Formula & Symmetry & Case & Method & Remark & Result & experiment \\
\hline
wurtzite beryllium oxide & - & interstitial B (B_i) diffusion, charge state -1 & RPA+ on HSE06's orbitals & this method missed its lab check & migration barrier (within the (0 0 1) plane) 1.03 eV & - \\
ScMgAuIn & F-43m & - & DFT (r2SCAN) & - & mean Bader charge (Sc) 1.50 e; mean Bader charge (Mg) 1.57 e; mean Bader charge (Au) -1.97 e; mean Bader charge (In) -1.11 e & - \\
Na2LaBiS4 & P2/m & - & hybrid DFT (HSE06) & - & calculated smallest direct gap 2.878 eV & - \\
rhombohedral LaAlO3(0001) grown on hexagonal K3Sb(0001) & - & - & r²SCAN+rVV10 with HSE06 band edges & - & valence offset (film less substrate) -4.05 eV; conduction offset (film less substrate) 0.33 eV & - \\
trigonal PtSe2(0001)/monoclinic Y2SiO5(20-1) interface & - & - & r²SCAN+rVV10 & - & shortest distance across 2.75 Å; interface dipole -0.02 eV & - \\
CaCuAs2O7 & P21/c & - & r²SCAN+U & - & mean Bader basin volume (Ca) 11.9 Å³; mean Bader basin volume (Cu) 10.8 Å³; mean Bader basin volume (As) 7.7 Å³; mean Bader basin volume (O) 14.7 Å³ & - \\
Ag7VF12 & R-3 & - & DFT (r2SCAN) & - & energy above hull 31 meV/atom; cohesive energy 3.45 eV/atom; density 5.71 g/cm³ & - \\
Hf3AlN & Cmcm & (130) surface & r²SCAN+rVV10 & - & surface energy 2.19 J/m2 & - \\
PbHfO3/LaSc0.25Lu0.75O3 heterojunction, strained to La0.5Y0.5In0.75Lu0.25O3 (001) & - & - & a dielectric-dependent hybrid+SOC & - & hole barrier from the first layer into the second 0.360 eV; calculated first layer's gap 3.582 eV; calculated second layer's gap 6.317 eV & - \\
TiNBr/In2Se3-oct vdW heterojunction & - & - & r²SCAN+rVV10 with HSE06 band edges & - & electron barrier from the lower sheet into the upper 0.0538 eV & - \\
Mg6PtIn & R-3m & - & DFT (r2SCAN) & - & resistivity times mean free path along worst axis 17.8 ×10⁻¹⁶ Ω m² & - \\
CaPd2In7 & I4/mmm & - & DFT (r2SCAN) & - & interband ε2 (3 eV) 8.7; interband ε2 (5 eV) 4.8 & - \\
In2CrF6 & P-1 & at T = 300 K & r²SCAN+U & - & lattice thermal conductivity 1.7 W/(m K); isotopically pure lattice thermal conductivity 1.7 W/(m K); lattice thermal conductivity in 100 nm grains 1.5 W/(m K); lattice thermal diffusivity 0.67 mm²/s; isochoric heat capacity 2.61 MJ/(m³ K); heat capacity weighted anharmonic linewidth percent of frequency 6.2 & - \\
dichromium nitride (Cr2N) & P-31m & at T = 300 K & DFT (r2SCAN) & - & lattice thermal conductivity (a) 26 W/(m K); lattice thermal conductivity (b) 26 W/(m K); lattice thermal conductivity (c) 31 W/(m K) & thermal conductivity 21.7 W/(m K) (293 K, zero porosity), thermal conductivity 21.7 W/(m K) (293 K) \\
GaAl2As3 & Imm2 & (011) surface & DFT (r2SCAN) & may be polar & surface energy 1.00 J/m2 & - \\
Rb3Ce3TiTe8 & R-3m & - & r²SCAN+rVV10 & - & energy above hull 79 meV/atom; cohesive energy 4.12 eV/atom; density 4.79 g/cm³; formation energy with spin-orbit coupling -1.412 eV/atom & - \\
cesium dibromoiodide (CsIBr2) & P63/mmc & - & DFT (PBEsol) & - & formation energy -1.15 eV/atom & - \\
CrPt9Ga2 & P4/mmm & - & DFT (r2SCAN) & - & mean Bader basin volume (Cr) 9.4 Å³; mean Bader basin volume (Pt) 16.5 Å³; mean Bader basin volume (Ga) 10.3 Å³ & - \\
KCoB4O6F3 & P21/c & - & r²SCAN+U shifted to the HSE06 gap & - & refractive index at 589 nm (along a) 1.56; refractive index at 589 nm (along c) 1.59; refractive index at 589 nm (along b) 1.59 & - \\
Sc2RuPdGa4 & Amm2 & - & DFT (r2SCAN) & - & reflectance (450 nm) 51 %; reflectance (550 nm) 46 %; reflectance (633 nm) 52 %; reflectance (650 nm) 53 % & - \\
beryllium silicon nitride (BeSiN2) & Pca21 & - & DFT (r2SCAN) & - & hole self-trapping energy 0.25 eV; depth of the self-trapped hole's level 1.40 eV & - \\
LaMn2P2 & I4/mmm & - & DFT (r2SCAN) & - & reflectance (450 nm) 42 %; reflectance (550 nm) 43 %; reflectance (633 nm) 42 %; reflectance (650 nm) 42 % & - \\
MgAu2Ge & P21/m & - & DFT (r2SCAN) & - & field gradient Vzz (Mg) 0.91 ×10²¹ V/m²; field gradient's asymmetry (Mg) 0.66; quadrupole coupling size (Mg) 4.39 MHz; highest NQR line (Mg) 1.23 MHz; field gradient Vzz (Ge) 6.02 ×10²¹ V/m²; field gradient's asymmetry (Ge) 0.31 & - \\
nickel orthosilicate spinel & - & (110)-plane biaxial strain: +1.6% & optB88-vdW & - & largest spin moment on one atom 1.564 μB & Ni2SiO4 (Pnma): ordered moment 2.08 μB (for Ni, the larger of two sites' moments, at 2 K, by neutron diffraction, on a powder) \\
YPd5Al2 & I4/mmm & - & DFT (r2SCAN) & - & wavelength (dip in reflectance) 580 nm; reflectance (dip in reflectance) 45 % & - \\
TlAgF4 & Cmmm & - & r²SCAN shifted to the HSE06 gap & - & refractive index at long wavelengths 1.89; electronic permittivity 3.56; refractive index at 589 nm 2.05; birefringence at long wavelengths 0.220; birefringence at 589 nm 0.264; onset of direct absorption at 1 per μm 1.53 eV & - \\
amorphous Ti0.7Sm0.3O1.85 on 4H-SiC & - & - & r²SCAN with hybrid band edges & a learned potential made the glass; this method failed a lab check: barrier for electrons; 4f levels left out & electron barrier -0.332 eV & - \\
NaCaAs & F-43m & cell parameters taken from NaCaP & hybrid DFT (HSE06) & - & calculated smallest direct gap 2.691 eV; median energy of the optical transitions 5.112 eV & - \\
CsBaSb & P4/nmm & - & DFT (r2SCAN) & - & mean electron effective mass 0.29 m_e & - \\
Ag2PbSnCl6 & R3 & - & r²SCAN+rVV10 & - & mean electron effective mass 1.60 m_e & - \\
Al3B2Sb5 & R3m & - & DFT (r2SCAN) & - & lowest optical phonon at the zone centre (negative if imaginary) 40.00 cm⁻¹; mean lattice thermal conductivity at 300 K 26.14 W/(m K); lattice thermal conductivity across the c axis at 300 K 30.69 W/(m K); mean lattice thermal conductivity at 300 K with a single isotope of each element 27.50 W/(m K) & - \\
Na2ZnU2(C2O4)6·4H2O & P-1 & - & r²SCAN+U & - & elastic constant (C45) -4.8 GPa; elastic constant (C46) -1.3 GPa; elastic constant (C56) 0.1 GPa & - \\